Simulation summary

Pt2Pb3 (P-3m1)
functional: PET-OMat-S (machine-learned potential)
formation energy: -0.11 eV/atom

alpha-IrV
functional: r²SCAN
formation energy: -0.61 eV/atom

AgBa₈N₂ (C2/m, #12)
functional: r²SCAN+rVV10
formation energy: -0.34 eV/atom

Sn3Ge2Si3 (Cm)
functional: PET-OMat-S (machine-learned potential)
formation energy: 0.12 eV/atom

Ga₅Sc₃O₁₂ (Ia-3d, #230)
functional: r²SCAN
formation energy: -2.70 eV/atom

SrB₂PbO₆ (R-3, #148)
functional: r²SCAN
formation energy: -2.37 eV/atom

K3Y2ScS6 (C2)
functional: r²SCAN
formation energy: -2.13 eV/atom

Lu₂SiSe (P4/mmm, #123)
functional: optB88-vdW
remark: doubtful: it includes the strain energy of another functional's geometry
formation energy: -1.26 eV/atom

InCu₂BaS₄ (I-42m, #121)
functional: r²SCAN
formation energy: -0.94 eV/atom

U₂Rb₂CsO₇ (Cmcm, #63)
functional: r²SCAN+U
formation energy: -2.90 eV/atom

PtCoY₂C (P4/mmm, #123)
functional: optB88-vdW
formation energy: -0.79 eV/atom

Pu₃PtNa₃S₈ (R-3m, #166)
functional: r²SCAN
formation energy: -1.58 eV/atom

AgAuBr₆ (P312, #149)
functional: r²SCAN
formation energy: -0.25 eV/atom

Tb₂GeSi (Amm2, #38)
functional: GGA-PBEsol
formation energy: -0.92 eV/atom

Pt3Ga (I4/mcm)
functional: r²SCAN
formation energy: -0.48 eV/atom
observed: Pt3Ga (Pm-3m): formation enthalpy -165 kJ/mol (powder, direct synthesis calorimetry at 1373 K)

Rh₃Ca₂As₂ (C2/m, #12)
functional: r²SCAN
formation energy: -0.78 eV/atom

CoGeAsO₆ (C2/c, #15)
functional: r²SCAN+U
formation energy: -1.45 eV/atom

PdNbTa (P4/nbm, #125), superlattice with 2/2 periodicity
functional: TM
remark: doubtful: it includes the strain energy of another functional's geometry
formation energy: -0.07 eV/atom

Ni₃NaO₆ (Pmm2, #25)
functional: r²SCAN+U+rVV10
formation energy: -0.97 eV/atom

IrFeMnSi (F-43m, #216)
functional: r²SCAN
formation energy: -0.41 eV/atom

RuMnMg₂As₂ (Ibam, #72)
functional: r²SCAN
formation energy: -0.47 eV/atom

Ga₂AuAgZr₈ (P422, #89)
functional: MACE-MPA-0 (machine-learned potential)
formation energy: -0.31 eV/atom

InAu₃Ca₂ (Imm2, #44)
functional: r²SCAN
formation energy: -0.68 eV/atom

InBr₃ (C2/m, #12)
functional: rVV10
formation energy: -0.79 eV/atom
observed: formation enthalpy -428.9 kJ/mol (298.15 K)

YMg3Zn8 (R3m)
functional: r²SCAN
formation energy: -0.22 eV/atom

MoVNbTi (F-43m, #216)
functional: r²SCAN
formation energy: -0.07 eV/atom

ScYCS (P6₃mc, #186)
functional: mBEEF
formation energy: -1.47 eV/atom

Ga₂Co₃Mn₃ (Pmmm, #47)
functional: r²SCAN
formation energy: -0.21 eV/atom

Na3NdTm2Te6 (C2/m)
functional: r²SCAN+rVV10
formation energy: -1.55 eV/atom

Cu₃RhLa₂Ge₄ (P-4m2, #115)
functional: r²SCAN
formation energy: -0.63 eV/atom

MoCrBaTe₄ (Pmma, #51)
functional: r²SCAN
formation energy: -0.72 eV/atom

TiInNiS₃ (P2₁/m, #11)
functional: r²SCAN
formation energy: -0.95 eV/atom